1. cubic TiC, -0.8% equibiaxial strain in (110): GFN1-xTB (tight binding) lowest optical phonon frequency at Γ (imaginary shown as negative) 381.1 1/cm
2. NbTeBr3 (space group P2/c, monoclinic): r2SCAN+D4 volume per atom 30.6 Å3/atom
3. zinc-blende ZnSe (space group F-43m), +0.75% biaxial strain in the (001) plane: PET-MAD-S 1.6 (machine-learned potential) volume per atom 22.9 Å3/atom; vs observed: unstrained ZnSe (F-43m): volume = 22.76 Å³/atom (diffraction)
4. TiAgCuAl (space group P4mm, tetragonal): GGA-PBEsol Debye temperature from elastic wave velocities 374.6 K
5. MgZr2I4Cl2 (space group P-3m1, trigonal): r2SCAN+rVV10 volume per atom 28.1 Å3/atom
6. Tl2(C3H6)(B12H12) (space group R3, rhombohedral): r2SCAN+rVV10 highest Γ-point phonon frequency without LO–TO splitting 3243 1/cm, phonon frequency ω of the strongest Raman-active mode with 700 < ω < 1400 cm⁻¹ 762 1/cm, dS/dΩ of the strongest Raman line within 700–1400 cm⁻¹ 278.2 10⁻⁹ per cm and steradian, differential Raman cross-section per unit volume summed over all non-LO lines between 700 and 1400 cm⁻¹ 472.0 10⁻⁹ per cm and steradian, Raman area ratio A_peak/A_total (strongest peak within 700–1400 cm⁻¹ over full spectrum) 22 %
7. PtGa (space group P63/mmc, hexagonal), (10-10)-oriented surface: r²SCAN surface energy 1.07 J/m2
8. AlBNAs (space group R3m, rhombohedral): rev-vdW-DF2 lowest optical phonon frequency at Γ (imaginary shown as negative) 154.4 1/cm
9. MgPtS2 (space group C2/m, monoclinic): r2SCAN+rVV10 formation energy from the elements -0.92 eV per atom
10. DySbTe (space group P4/nmm, tetragonal): GGA-PBE ρ_calc 8.07 g/cm^3, E_compound − E_competing phases -56 meV atom⁻¹, density of states at the Fermi energy 0.25 per eV per atom
11. CsKSn2 (space group C2/c, monoclinic): HSE calculated E_g^dir 1.40 eV
12. CsCl-type MgAg: PBE+SOC calculated VBM–CBM gap 0.00 eV; vs observed: band gap = 0 eV (metallic, no gap)